First-principles data

| Formula | Symmetry | System | Functional | Remark | Result | measured |
|---|---|---|---|---|---|---|
| Mg2In4Ge2AsP7 | Cm | - | HSE06 | - | calculated fundamental gap including spin–orbit effects 1.87 eV; ρ_calc 4.06 g cm⁻³; energy relative to competing phases 13 meV/atom | - |
| HfW4Zr | F-43m, No. 216 | - | SevenNet-l3i5 (machine-learned potential) | - | formation energy per atom -0.18 eV atom⁻¹ | - |
| BaCe2Se3 | P-3m1, No. 164 | - | r²SCAN+rVV10 | - | normalized first moment of the occupied Se 4p projected density of states about EF -4.17 eV | - |
| chalcopyrite cadmium germanium arsenide | I-42d, No. 122 | hole transport | r²SCAN with spin–orbit coupling | The undoped crystal's own electrons and holes change the coefficient by 10 μV/K or more up to 10¹⁹ per cm³ at 600 K and up to 10¹⁹ at 900 K, and the second set's often at heavier doping and lower temperature too. Those values, of which some even have their sign reversed, hang on the gap, and on giving electrons and holes the same relaxation time. r2SCAN usually makes a gap too narrow. HSE06 gives these bands a gap of 0.52 eV | peak thermoelectric power factor per relaxation time at 300 K for a thermopower magnitude of 100 μV/K or more 5.0 ×10¹⁰ W/(m K² s); peak thermoelectric power factor per relaxation time at 600 K for a thermopower magnitude of 100 μV/K or more 24 ×10¹⁰ W/(m K² s) | - |
| Co2AlB2 | Cmmm | - | r2SCAN | - | stiffness coefficient c44 128 GPa; stiffness coefficient c55 175 GPa; stiffness coefficient c66 106 GPa | - |
| Ni4Sc3 | R-3, No. 148 | - | r2SCAN | - | unscreened plasma energy of the conduction electrons 2.83 eV; smallest eigenvalue of the unscreened plasma frequency tensor 2.67 eV; position of the lowest plasmon resonance 13.75 eV; plasmonic quality factor −ε1/ε2 at 633 nm 0.18; absorptance averaged over the solar spectrum in the opaque limit 40 %; luminous transmittance of a 10 nm thick film 26 % | - |
| AcCl4La3O4 | Pmm2, No. 25 | - | r²SCAN shifted to the HSE06 gap | - | real part of the refractive index for E ∥ a at 589 nm 1.99; refractive index for 589 nm light polarised parallel to the b-axis 1.99; refractive index for 589 nm light polarised parallel to the c-axis 1.96 | - |
| Li4Sm3TbTe8 | R-3m, No. 166 | - | r²SCAN+rVV10 | - | me* (∥ ab) 0.39 mₑ; effective mass of electrons along the crystallographic c axis 0.49 mₑ | - |
| Mg6MnS8 | Fm-3m, No. 225 | calculated at 600 K | r2SCAN | - | third-order force as a percentage of the second-order force for classical thermal displacements 25; 4ph percentage of the scattering rate of heat-carrying modes 15; percent of lattice heat conduction due to interband phonon tunneling 22 | - |
| BMnZn | Cmcm, No. 63 | - | r2SCAN | - | first-neighbor distance r(B–B) 1.77 Å; nearest-neighbour bond length d(Mn–B) 2.21 Å; nearest-neighbour bond length d(Zn–B) 2.29 Å | - |
| Au3ClCs6F2 | C2/m, No. 12 | - | r²SCAN+rVV10 | - | F 2p orbital occupancy per atom 5.8; DOS-weighted average of E − E_VBM over occupied F 2p states -3.62 eV | - |
| MgCd2S3 | P3m1 | -1% biaxial strain in the (0001) plane | PBEsol | - | strain-induced change in total energy 1.396 meV/atom; half-trace of the in-plane stress tensor (compression negative) -0.933 GPa | - |
| AsMgNa | P4/nmm, No. 129 | - | r2SCAN | without LO-TO splitting | maximum zone-center phonon frequency (no LO-TO splitting) 316 cm⁻¹ | - |
| Mg3Pd4Ta | P4/mmm, No. 123 | - | PBEsol | without LO-TO splitting | maximum zone-center phonon frequency (no LO-TO splitting) 299 cm⁻¹ | - |
| Au5Pd6Ti | Cmmm, No. 65 | - | r2SCAN | - | DOS at the Fermi level 0.39 per eV per atom | - |
| C6H16N2O10Te2V2 | P-1, No. 2 | - | r²SCAN+rVV10 | - | effective mass of holes in a direction inclined at 4° to [110] 1.4 mₑ; effective mass of holes in a direction inclined at 10° to [1−10] 2.7 mₑ; mh at 10° to the (001) plane normal 15 mₑ | - |
| Ag3Au2 | I4/mmm, No. 139 | at a pressure of 3 GPa | rVV10 | - | DOS within ~0.2 eV of EF 0.271 states/eV per atom | - |
| GaSe2 | P-1, No. 2 | - | r²SCAN+rVV10 | - | stiffness coefficient c11 81.3 GPa; stiffness coefficient c12 13.2 GPa; stiffness coefficient c13 4.5 GPa; stiffness coefficient c22 21.8 GPa; stiffness coefficient c23 14.7 GPa; stiffness coefficient c33 81.9 GPa | - |
| CoLa4Pd | C2/c, No. 15 | - | r2SCAN | - | formation energy per atom -0.27 eV atom⁻¹ | - |
| C6H11NO5 | P1 | - | SevenNet-l3i5+D3(BJ) (machine-learned potential) | - | average volume per atom 8.0 Å^3/atom | volume 8.15 Å³/atom (150 K, diffraction) |
| Co4RhTi | F-43m, No. 216 | - | r2SCAN | - | magnetization 1.09 T; P(EF) -37 % | - |
| half-Heusler titanium cobalt antimonide | - | - | rVV10 | - | spin magnetic moment μS on the titanium atom 0.00 μ_B; spin magnetic moment μS on the cobalt atom 0.00 μ_B | - |
| AlBBeO7Y2 | P2_1, No. 4 | - | r2SCAN | - | electronic part of the relative permittivity at the r²SCAN level 3.38 | - |
| CaP3Rh4 | P4/mmm, No. 123 | - | r2SCAN | - | imaginary part of the interband dielectric function at 0.5 eV 26; imaginary part of the interband dielectric function at 0.75 eV 28; imaginary part of the interband dielectric function at 1 eV 31; imaginary part of the interband dielectric function at 1.25 eV 34; imaginary part of the interband dielectric function at 1.5 eV 28; imaginary part of the interband dielectric function at 2 eV 20 | - |
| HfNZr2 | Cmc2_1, No. 36 | - | r2SCAN | - | electrical resistivity along the a axis at 300 K 39 μΩ-cm; electrical resistivity along the b axis at 300 K 140 μΩ-cm; c-axis resistivity at 300 K 64 μΩ-cm | - |
| Al4AuPt3Sr2 | P-4m2, No. 115 | - | r2SCAN | - | lightness (L*) 86; a* coordinate in CIELAB color space 0.00; b* 5; CIE 1976 a,b chroma 5 | - |
| calcium hexafluorozirconate (CaZrF6) | R-3, No. 148 | - | HSE06+BSE | - | binding energy Eb of the lowest-energy direct exciton 3.712 eV; lowest optically allowed excitonic transition energy 6.301 eV; BSE refractive index at 589 nm 1.467 | - |
| (0 1 0)-oriented Ca2CuNiSn4 surface | Amm2, No. 38 | 8.7 Å thick film | r2SCAN | - | mean nearest-neighbour distance 2.690 Å; film thickness t from the outermost nuclear positions 7.163 Å; minimum atomic pair distance r_min 2.469 Å | - |
| LaPdAuSn | P63mc | - | r2SCAN | - | La 5d contribution to N(EF) in states per eV per La atom 1.01; La 4f contribution to N(EF) in states per eV per La atom 0.10; Pd 4d contribution to N(EF) in states per eV per Pd atom 0.40; Au 5d contribution to N(EF) in states per eV per Au atom 0.17; Sn 5s contribution to N(EF) in states per eV per Sn atom 0.042; Sn 5p contribution to N(EF) in states per eV per Sn atom 1.12 | - |
| BaVS3 | Cc | - | r²SCAN and HSE06 | signs depend on the cell's orientation | d11 -11.8 pC/N; d12 3.6 pC/N; d13 -0.5 pC/N; d15 18.3 pC/N; d24 -7.3 pC/N; d26 0.1 pC/N | - |
| Ga2NiY8 | C2/m, No. 12 | - | r2SCAN | - | stiffness coefficient c11 76.4 GPa; stiffness coefficient c12 37.0 GPa; stiffness coefficient c13 39.0 GPa; stiffness coefficient c22 82.1 GPa; stiffness coefficient c23 44.8 GPa; stiffness coefficient c33 73.9 GPa | - |
| Al3C6Zr4 | P6_3/mmc, No. 194 | - | r2SCAN | - | G 167 GPa; Young modulus 396 GPa | - |